First-principles data

Cr2FeIr in Pmmm by DFT-r2SCAN → energy above hull 125 meV/atom, cohesive energy 4.70 eV/atom, states at Fermi level 0.97 per eV per atom, unenhanced Sommerfeld coefficient 9.12 mJ/(mol K²), density 10.89 g/cm³, formation energy with spin-orbit coupling -0.013 eV/atom
FeNi2Pt3 in Cmmm by DFT-r2SCAN → energy above hull 22 meV/atom, cohesive energy 5.39 eV/atom, states at Fermi level 0.74 per eV per atom, unenhanced Sommerfeld coefficient 10.44 mJ/(mol K²), density 15.67 g/cm³, formation energy with spin-orbit coupling -0.215 eV/atom
Ni2RuS4 in Imma by DFT-r2SCAN → energy above hull 96 meV/atom, cohesive energy 4.40 eV/atom, states at Fermi level 0.53 per eV per atom, unenhanced Sommerfeld coefficient 8.75 mJ/(mol K²), density 5.32 g/cm³
CoFe7N2 in Fm-3m by DFT-r2SCAN → energy above hull 74 meV/atom, cohesive energy 4.74 eV/atom, states at Fermi level 0.69 per eV per atom, unenhanced Sommerfeld coefficient 16.3 mJ/(mol K²), density 7.33 g/cm³
NiAs-type PtSn in P6_3/mmc by DFT-r2SCAN → energy above hull 0.0 meV/atom, cohesive energy 5.08 eV/atom, states at Fermi level 0.34 per eV per atom, unenhanced Sommerfeld coefficient 1.62 mJ/(mol K²), density 12.84 g/cm³, formation energy with spin-orbit coupling -0.572 eV/atom; vs experiment: density = 13.18 g/cm³ (niggliite, nickeline group), formation enthalpy = -117.2 kJ/mol, or -0.6071 eV/atom (298 K, direct calorimetry)
FeGe2Ti2 in P4/mbm by PBEsol+DMFT → electronic heat capacity coefficient γ 19.175 mJ/(mol K²)
Ba2CaMnN4 in Pbca by DFT-r2SCAN → energy above hull 0.0 meV/atom, cohesive energy 4.48 eV/atom, states at Fermi level 0.30 per eV per atom, unenhanced Sommerfeld coefficient 5.76 mJ/(mol K²), density 5.01 g/cm³
LaNiSb in P63/mmc by PBEsol+DMFT → electronic heat capacity coefficient γ 3.483 mJ/(mol K²)